Computed values

According to r2SCAN shifted to the HSE06 gap, Na3PaNp2N6 (C2/m) has a calculated E_onset − Eg of 0.13 eV, a direct optical absorption onset E_onset at 10 μm⁻¹ of 2.54 eV, a direct contribution to the absorption coefficient at 589 nm of 0.00 per μm and an ideal solar cell efficiency for a 0.5 μm thick absorber with direct absorption only of 13.6 %.

According to r2SCAN+U, B₂BaFeO₆ (#2) has an average volume of barium atoms by Bader partitioning of 24.0 Å3, an average volume of iron atoms by Bader partitioning of 7.0 Å3, an average volume of boron atoms by Bader partitioning of 1.7 Å3 and an average volume of oxygen atoms by Bader partitioning of 14.5 Å3.

According to r2SCAN+rVV10 with HSE06 band edges, a tetragonal SnO(001)/Ruddlesden-Popper Ca₃Ti₂O₇(100) heterostructure has an Ev(SnO) - Ev(Ca₃Ti₂O₇) of 1.00 eV and an Ec(SnO) - Ec(Ca₃Ti₂O₇) of -2.79 eV.

According to DFT-r2SCAN, Mn₉Nb₂Y (#12) has a stiffness coefficient c11 of 190 GPa, a stiffness coefficient c12 of 27.5 GPa, a stiffness coefficient c13 of 36.2 GPa, a stiffness coefficient c22 of 213 GPa, a stiffness coefficient c23 of 12.0 GPa and a stiffness coefficient c33 of 188 GPa.

At the DFT-HSE06 level, Mg₂O₆TiZr (#146) (1 + 1 superlattice) (remark: doubtful) shows a directionally averaged hole effective mass (harmonic mean) of 4.783 m₀.

At the r2SCAN+rVV10 level, Bi2InTe3 (P-3m1) shows a D_calc of 7.61 g/cm^3, an energy relative to the most stable decomposition products of 31 meV per atom, a cohesive energy of the solid of 2.81 eV/atom and a total density of states (TDOS) at EF of 0.22 per eV per atom.

At the r2SCAN+rVV10 level, the orthorhombic AlInN₂(100) [wurtzite (11-20)]/rocksaline MgMoN₂(101̄0) interface shows a work of separation of 1.62 J m⁻², a closest atomic contact across the interface of 1.89 Å and an interface dipole (ID) of 0.37 eV.

At the r2SCAN+rVV10 level, amorphous As₃₈Se₆₂ (at.%) (remark: a learned potential made the glass; this method failed its lab check; its conductivities tend to be low) shows an AF thermal conductivity at 600 K of 0.157 W/(m·K).

At the DFT-r2SCAN level, CaHfPt (P4/nmm) shows a stiffness coefficient c11 of 132 GPa, a stiffness coefficient c12 of 49.6 GPa, a stiffness coefficient c13 of 52.2 GPa, a stiffness coefficient c33 of 98.7 GPa, a stiffness coefficient c44 of 22.3 GPa and a stiffness coefficient c66 of 30.0 GPa.

According to r2SCAN+rVV10, monolayer WSi2N4 on VTe2 has an unrelaxed W_sep of 0.300 J m⁻², an interlayer spacing at the contact of 3.602 Å, a work function Φ of the contact of 4.698 eV and a sheet-induced vacuum level shift of -0.143 eV.

According to PET-OMat-S (machine-learned potential), Ag₇Cu (#69) has a lowest optical phonon frequency at Γ (imaginary shown as negative) of 54.28 cm⁻¹.

At the DFT-r2SCAN level, AsLa₂Rh₃ (#166) shows an absorption cross section per unit volume of a small sphere in water from 400 to 700 nm of 15 μm²/μm³ and an absorption cross section per unit volume of a small sphere in water from 700 to 1350 nm of 5.1 μm²/μm³.

According to PBEsol, at 300 K with vibrations, on the crystal relaxed again in that, cubic strontium chloride has a mean atomic volume of 28.1 Å³ per atom. Measurements on it find a volume of 28.30 Å³/atom (diffraction).

According to G0W0+BSE, O₃SSi₂ (#1) (P1 order with 42% unlike pairs) has a lowest direct exciton binding energy of 1.543 eV, an energy of the first bright exciton of 6.170 eV and a BSE refractive index at 589 nm of 1.680.

According to DFT-r2SCAN, AgZn2WO6 (P1) has a hull distance of 92 meV per atom, a cohesive energy of the solid of 4.63 eV/atom, a D_calc of 7.04 g/cm^3 and an E_form (SOC) of -1.545 eV/atom.

According to DFT-r2SCAN, Sr2Cu3Zn5 (P-4m2) has a formation energy per atom of -0.14 eV/atom.